{"formula": "CeSiBO5", "sg": "P31", "xc": "r2SCAN", "volume [Å³/atom]": 11.3, "lab value": "volume 11.34 Å³/atom (diffraction)"}
{"formula": "Ag4InP10", "sg": "R3m", "xc": "r2SCAN", "volume [Å³/atom]": 20.2}
{"formula": "monoclinic Pd6Au5In", "sg": "P2/m, No. 10", "xc": "PBEsol", "volume [Å³/atom]": 15.9}
{"formula": "pyrite-type SnO2", "sg": "Pa-3", "xc": "rigid-ion Morse (force field)", "volume [Å³/atom]": 11.1, "lab value": "SnO2 (P42/mnm): volume 11.92 Å³/atom (diffraction)"}
{"formula": "rhombohedral GaAl6Sb4As3", "sg": "R3m, No. 160", "xc": "PBEsol", "volume [Å³/atom]": 26.4}
{"formula": "orthorhombic Mn2FeCo4Ni5", "sg": "Pmm2, No. 25", "case": "+1.5% biaxial strain in the (001) plane", "xc": "MEAM (force field)", "volume [Å³/atom]": 11.4}
{"formula": "AlB2-type zirconium diboride", "sg": "P6/mmm, No. 191", "xc": "HSE06", "volume [Å³/atom]": 10.2, "lab value": "volume 10.18 Å³/atom (diffraction)"}
{"formula": "orthorhombic Mg16Zn16OTe31", "sg": "Cmm2, No. 35", "xc": "HSEsol", "volume [Å³/atom]": 29.7}
{"formula": "LaPtSbO6", "sg": "P312", "xc": "SevenNet-l3i5 (machine-learned potential)", "volume [Å³/atom]": 14.4}
{"formula": "trigonal CaMg2Bi2", "sg": "P-3m1, No. 164", "xc": "r2SCAN", "volume [Å³/atom]": 30.0, "lab value": "volume 29.57 Å³/atom (173 K, diffraction)"}
{"formula": "rhombohedral CuC5", "sg": "R-3m, No. 166", "xc": "r2SCAN+rVV10", "volume [Å³/atom]": 10.2}
{"formula": "tetragonal Tl2TeCl4Br2", "sg": "I4/m, No. 87", "xc": "PBEsol", "volume [Å³/atom]": 29.3}